Zn₂CdS₂Te (space group P3m1) | Stillinger-Weber (force field) | second-order elastic constant C44: 31.26 GPa | Poisson's ratio (Hill): 0.301 | longitudinal sound velocity vl (polycrystalline): 5.208 km s⁻¹ | S-wave velocity of the polycrystalline material: 2.776 km s⁻¹ | elastic Debye temperature θD: 318.2 K
ordered Hf₀.₂₅Ti₀.₇₅C (space group Pm3̄m) | GGA-PBEsol | bulk modulus B0: 259 GPa
AlB2-type zirconium boride, -1.6% equibiaxial strain in (112̄0) | GGA-PBE | atomic volume: 10.0 Å3/atom [experimental value: unstrained ZrB2 (P6/mmm): volume 10.18 Å³/atom (diffraction)]
GaSb4As5 (space group Cm) | PET-OMAD-S (machine-learned potential) | lowest zone-centre optic mode frequency (negative when imaginary): 27.35 cm⁻¹
half-Heusler titanium cobalt antimonide, under 4 GPa | r²SCAN | calculated electronic band gap: 1.22 eV
Cs3ScGe3Cl12 (space group R3m) | r²SCAN+rVV10 (remark: without LO-TO splitting) | highest Γ-point phonon frequency: 322 cm⁻¹
WSi₂N₄ (space group R3m) | r²SCAN, averaged at 300 K | average hole effective mass: 1.08 mₑ
orthorhombic CuSrO₂ | r²SCAN+rVV10 | maximum atomic magnetic moment μ_max: 0.50 Bohr magnetons | Js: 0.00 T | energy by which FM order is favored over the best competing order: -87 meV per magnetic atom
Zn₂(HPO₃)₂·5H₂O (space group P1̄) | r²SCAN | magnetization M: 0.00 Bohr magnetons per atom
Pb₂CGe (space group P6₃mc), [11̄00] axis strained uniaxially by +3.6% | GGA-PBE | N(E) within ~0.2 eV of EF: 0.397 states/eV per atom | E_strain: 4.223 meV/atom | uniaxial stress σ (positive in tension): 1.554 GPa
Pd₂CaAs₂ (space group I4/mmm) | r²SCAN | volumetric mass density: 7.053 g/cm³ | mean nearest-neighbor separation: 2.650 angstrom | cell length a: 4.302 angstrom | c: 10.24 angstrom | average nearest-neighbor distance at the 16-coordinate Ca site: 3.313 angstrom [experimental value: a = 4.282, c = 10.088 Å (ThCr2Si2-type, collapsed tetragonal, powder XRD)]
zinc-blende aluminium arsenide | LDA | bulk modulus B0: 75 GPa [experimental value: bulk modulus 74 GPa (X-ray diffraction in a diamond anvil cell)]